1. Ag3Au2Zn [Cmmm]: DFT-r2SCAN volume 17 Å³ per atom
2. BaAgNiAl5 [C2/m]: DFT-r2SCAN volume 19 Å³ per atom
3. LiYS2 [I4_1/amd]: DFT-PBEsol volume 20 Å³ per atom
4. MnV5O12 [C2]: r2SCAN+U volume 14 Å³ per atom
5. SrNbP2O8 [C2/m]: PET-OMat-S (machine-learned potential) volume 14 Å³ per atom
6. Sn3Pt2Se10 [P-3m1], -1% (0001) biaxial strain: rev-vdW-DF2 volume 24 Å³ per atom
7. CaCu4P2 [R-3m]: DFT-r2SCAN volume 15 Å³ per atom
8. Sc3NiSi3 [C2/m]: DFT-PBEsol volume 16 Å³ per atom
9. orthorhombic potassium aluminate, -1.6% (001) biaxial strain: MACE-MPA-0+D3(BJ) (machine-learned potential) volume 14 Å³ per atom [lab value: unstrained KAlO2 (Pbca): volume 14.35 Å³/atom (300 K, diffraction)]
10. La5Bi4As [Immm]: DFT-PBEsol volume 34 Å³ per atom
11. hafnium pentatelluride (HfTe5) [Cmcm]: vdW-DF3-opt2 volume 33 Å³ per atom [lab value: volume 32.95 Å³/atom (diffraction)]
12. Nb6VZn [I4/mmm]: HSEsol volume 17 Å³ per atom
13. B2PAs [P-4m2], +1.5% (100) biaxial strain: DFT-PBEsol volume 13 Å³ per atom
14. Nb4N5 [I4/m], +0.75% uniaxial strain along [100]: MACE-MPA-0 (machine-learned potential) volume 11 Å³ per atom [lab value: unstrained Nb4N5 (I4/m): volume 11.28 Å³/atom (diffraction)]
15. Pt4Cu3Sn [I4/mmm]: DFT-r2SCAN volume 14 Å³ per atom
16. Hg2Ge2Bi3As [C2]: DFT-PBEsol volume 31 Å³ per atom
17. Au6AlSn [C2/m]: DFT-r2SCAN volume 19 Å³ per atom
18. La2CuZn4Al3 [P-4m2]: DFT-r2SCAN volume 20 Å³ per atom
19. Ba2TeSe [Pmmn]: r2SCAN+rVV10 volume 40 Å³ per atom
20. In2B3AsBi4 [R3m]: DFT (LDA) volume 23 Å³ per atom
21. Au2AgCoIn2 [P-4m2]: DFT-HSE06 (remark: not the ground state) volume 21 Å³ per atom
22. Mn3Ni [Pm-3m]: DFT-r2SCAN (remark: doubtful: a missing or small moment may come from starting with too little spin, or none) volume 10 Å³ per atom
23. rutile vanadium dioxide, uniaxial strain ε = -1.5% along [110]: DFT-r2SCAN volume 10 Å³ per atom [lab value: unstrained VO2 (P42/mnm): volume 9.77 Å³/atom (diffraction)]
24. Zn2NCl [Pna2_1]: DFT-r2SCAN volume 17 Å³ per atom
25. Li2MnN2 [P-3m1]: DFT-r2SCAN volume 8 Å³ per atom
26. Li6Ni7 [R-3m]: DFT-r2SCAN volume 12 Å³ per atom
27. Y2WN4 [Fddd]: DFT (LDA) volume 14 Å³ per atom
28. MgBi2 [Cmcm]: r2SCAN+rVV10 volume 29 Å³ per atom
29. Mo3GeAs4 [P-4n2]: r2SCAN+rVV10 volume 16 Å³ per atom
30. silver hexaselenohypodiphosphate (Ag2PSe3) [P2_12_12_1]: DFT-r2SCAN volume 23 Å³ per atom [lab value: volume 22.54 Å³/atom (diffraction)]
31. Pd4SnSb3 [Imm2]: DFT-r2SCAN volume 20 Å³ per atom
32. Ho8Ir24B5 [R-3m]: DFT-r2SCAN volume 15 Å³ per atom